Computed values

r2SCAN meta-GGA run on PdBiS (P2₁3, #198) finished: enthalpy of formation = -0.4 eV per atom
r²SCAN+rVV10 run on Ti₂VHfS₈ (P3m1, #156) finished: largest local magnetic moment (spin contribution) = 1.221 μ_B
RPA@r²SCAN run on half-Heusler CdNaAs finished: enthalpy of formation = -0.4 eV per atom
r²SCAN+rVV10 run on hexagonal Mg(0001)/rhombohedral Ni₃S₂(101̄1) finished: interface separation energy = 1.55 J m-2, minimum interfacial distance = 2.43 Å, Φ(film) − Φ(substrate) = -0.857 eV
r2SCAN meta-GGA run on Mg2Si2As3P (C2) finished: average partial charge on magnesium by Bader partitioning = 1.60 e, average partial charge on silicon by Bader partitioning = 1.59 e, average partial charge on arsenic by Bader partitioning = -1.51 e, average partial charge on phosphorus by Bader partitioning = -1.86 e
r²SCAN+rVV10 run on GaSb₀.₇₅₆P₀.₂₄₄ (F4̄3m, #216), randomly mixed alloy finished: enthalpy of formation = -0.2 eV per atom
r2SCAN meta-GGA run on SrPbCdO2Br2 (Cm) finished: bulk modulus divided by modulus of rigidity = 2.17, compressional wave velocity = 3.24 km s⁻¹, S-wave velocity V_S = 1.73 km s⁻¹, v_m = 1.93 km s⁻¹, Debye temperature = 202 K, κ_min = 0.46 W/m·K
r²SCAN-L run on CuO (P4₂/mmc, #131) finished: atomic volume = 11 Å³/atom; vs measured: CuO (C2/c): volume 10.13 Å³/atom (diffraction)
r²SCAN and r²SCAN+rVV10 run on HgC₄N₂H₄Br₂ (C2/m, #12) finished: clamped-ion dielectric permittivity ε(∞) = 3.71, ionic dielectric constant ε_ion = 2.83, optical refractive index = 1.93, linear birefringence = 0.114, reflectance in the transparent region below the gap = 0.100, electronic polarizability volume = 20.7 Å³ per formula unit
r²SCAN shifted to the HSE06 gap run on zircon-type HoPO₄ (remark: 4f levels left out) finished: direct absorption edge (α = 1 μm⁻¹) = 8.23 eV, calculated blueshift of the absorption onset from the bandgap = 0.17 eV, direct absorption edge (α = 10 μm⁻¹) = 8.41 eV, direct contribution to the absorption coefficient at 589 nm = 0.00 per μm, maximum theoretical PV efficiency for a 0.5-micrometer-thick absorber (direct absorption only) = 0.0 %
r2SCAN meta-GGA run on CuBO2 (I-4) finished: D_calc = 3.57 g/cc, decomposition energy ΔE_d (compound minus competing phases) = 299 meV/atom, cohesive energy (E_coh) = 5.47 eV per atom
BEEF-vdW run on ordered Ta₀.₅Nb₁.₅CN (P6̄m2, #187) finished: average DOS within approximately ±0.4 eV of the Fermi level = 0.390 states/eV per atom
r2SCAN meta-GGA run on InPtCa (Pnma, #62) finished: plasma frequency = 4.34 eV, r.m.s. Fermi speed = 6.21 ×10⁵ m/s, ρλ = 17.2 ×10⁻¹⁶ Ω m², ħω_p,min = 3.89 eV, ω_p,max = 5.04 eV, resistivity scaling figure of merit ρλ for the best axis = 12.0 ×10⁻¹⁶ Ω m²
GGA-PBEsol run on Tl₂AuLa (I4/mmm, #139) finished: logarithmically averaged phonon energy ħω_log including SOC = 4.8 meV, London magnetic penetration depth of the defect-free crystal with spin-orbit coupling (SOC) = 75 nm, ξ_0 (clean limit, with SOC) = 53 nm, superconducting gap variation over the Fermi surface with SOC = 15 %, λ × mean-squared phonon energy with spin-orbit interaction = 55 meV²
r²SCAN+rVV10 run on amorphous Zr-Al-Ta-O (cation ratio Zr:Al:Ta = 75:15:10) (remark: a learned potential made the glass) finished: minimum thermal conductivity κ_min at 300 K from the Cahill model = 1.1 W/m·K, Cahill-Pohl lower limit to the thermal conductivity at high T = 1.3 W/m·K, longitudinal sound velocity = 5.90 km s⁻¹, S-wave velocity = 3.08 km s⁻¹
r²SCAN+rVV10 run on SnCrTe₄ (Imma, #74) finished: electron occupation of the 3d subshell per chromium atom = 4.9, occupied Cr 3d band center relative to the Fermi level = -1.92 eV, electron occupation of the 5s subshell per tin atom = 1.5, occupied Sn 5s band center relative to the Fermi level = -7.41 eV, electron occupation of the 5p subshell per tin atom = 2.3, electron occupation of the 5s subshell per tellurium atom = 1.8
r2SCAN meta-GGA run on Pd₃Mg₉Sr (C2/m, #12) finished: electron occupation of the 4d subshell per palladium atom = 9.7, occupied Pd 4d band center relative to the Fermi level = -3.07 eV
r²SCAN+rVV10 run on tetragonal InTlTe₂ finished: m_e* = 0.20 m0
r2SCAN meta-GGA run on Nb₄N₅ (I4/m, #87), dilute Mg replacing Nb (remark: with a chemical potential of -2.73 eV for the replaced atom) finished: solution enthalpy referenced to the pure solute element = -2.17 eV
r²SCAN+U run on CuMnO2 (C2/m) (remark: without scattering by spins) finished: κ_ph,a (300 K, r2SCAN+U BTE) = 10.30 W/m·K, lattice thermal conductivity along the b axis at 300 K (BTE, r2SCAN+U) = 28.66 W/m·K, c-axis lattice thermal conductivity at 300 K from the Boltzmann transport equation with r2SCAN+U = 30.50 W/m·K, r2SCAN+U Boltzmann-transport lattice thermal conductivity κ_l along the highest-κ direction at 300 K = 31.19 W/m·K, average κ_L at 300 K without isotope scattering (r2SCAN+U, phonon BTE) = 23.56 W/m·K
r²SCAN shifted to the HSE06 gap + SOC run on CaTeF₆ (C2/m, #12) finished: direct absorption edge (α = 1 μm⁻¹) = 5.41 eV, calculated blueshift of the absorption onset from the bandgap = 0.02 eV, direct absorption edge (α = 10 μm⁻¹) = 5.47 eV, direct contribution to the absorption coefficient at 589 nm = 0.00 per μm, maximum theoretical PV efficiency for a 0.5-micrometer-thick absorber (direct absorption only) = 0.0 %
r2SCAN meta-GGA run on Ir₃RuCa₂Si₄ (P4̄m2, #115) finished: elastic constant C11 = 234 GPa, elastic constant C12 = 121 GPa, elastic constant C13 = 129 GPa, elastic constant C33 = 215 GPa, elastic constant C44 = 49.3 GPa, elastic constant C66 = 70.6 GPa
r²SCAN+U+rVV10 run on bobjonesite (VO(SO₄)·3H₂O) finished: electron occupation of the 2p subshell per oxygen atom = 4.9, O 2p-band center vs. VBM (occupied states) = -4.41 eV
r2SCAN meta-GGA run on HoNiP (P63/mmc) finished: reflectivity at 450 nm = 32 %, reflectivity at 550 nm = 40 %, reflectivity at 633 nm = 54 %, reflectivity at 650 nm = 54 %